Computed values

PBEsol+D3(BJ) run on Hg4S2SeTe (Cm) finished: volume = 27.4 Å³/atom
r²SCAN run on MgNiSi2 (P21/m) finished: volume = 14.7 Å³/atom
GGA-PBEsol run on Nb2Rh (I4/mcm) finished: volume = 16.7 Å³/atom
r2SCAN+rVV10 run on triclinic AgV2F12 (P-1) finished: volume = 12.8 Å³/atom
r²SCAN run on LiO (C2/m) finished: volume = 8.8 Å³/atom; vs experiment: LiO (P63/mmc): volume 8.37 Å³/atom (diffraction)
GGA-PBEsol run on Sc4CSeS2 (P2/m) finished: volume = 16.6 Å³/atom
rev-vdW-DF2 run on monoclinic K3LaBr6 (C2/m) finished: volume = 39.6 Å³/atom
BEEF-vdW run on trigonal ZrNiCuAl (P-3m1) finished: volume = 15.3 Å³/atom
r²SCAN run on monoclinic PbTeO4 (C2/c) finished: volume = 13.5 Å³/atom
r²SCAN run on monoclinic Sc2Ni2Zn3 (C2/m) finished: volume = 15.3 Å³/atom
r2SCAN+U+rVV10 run on Ag3CrCl8 (C222) finished: volume = 23.4 Å³/atom
r2SCAN+U run on NixMn1−xO (x = 0.75) (Fm-3m), substitutionally disordered alloy finished: volume = 9.6 Å³/atom
r²SCAN run on SrLaCu4 (Pmmm) finished: volume = 21.3 Å³/atom
r²SCAN run on cubic TiSnF6 (Fm-3m) finished: volume = 19.4 Å³/atom
r2SCAN+U run on LiCrP2O7 (C2) finished: volume = 10.3 Å³/atom; vs experiment: LiCrP2O7 (P21): volume 11.33 Å³/atom (295 K, diffraction)
r²SCAN run on Ba2CuIn4Ga3 (P-4m2) finished: volume = 25.6 Å³/atom
GGA-PBEsol run on Cr3Al2B2 (Cmmm), +2% biaxial strain in the (001) plane (remark: not the ground state) finished: volume = 10.7 Å³/atom
r2SCAN+U run on rhombohedral V3(PO4)2 (R-3m) finished: volume = 10.3 Å³/atom
r2SCAN+U run on Sr2NiWO6 (I4/m) finished: volume = 12.3 Å³/atom; vs experiment: volume 12.22 Å³/atom (diffraction)
LC-ωPBE run on trigonal ordered K0.5Na0.5CuTe (P-3m1) finished: volume = 25.7 Å³/atom
HSE run on monoclinic Ca3Si8P14 (P21/c) finished: volume = 20.5 Å³/atom
r2SCAN+SOC run on hexagonal LuCuAl (P63/mmc) finished: volume = 18.3 Å³/atom
r²SCAN run on rhombohedral BaMgAuAg (R3m) finished: volume = 27.7 Å³/atom
HSE run on tetragonal RuPd2NiGe2 (P-4m2), ε_[001] = +1%, uniaxial finished: volume = 14.3 Å³/atom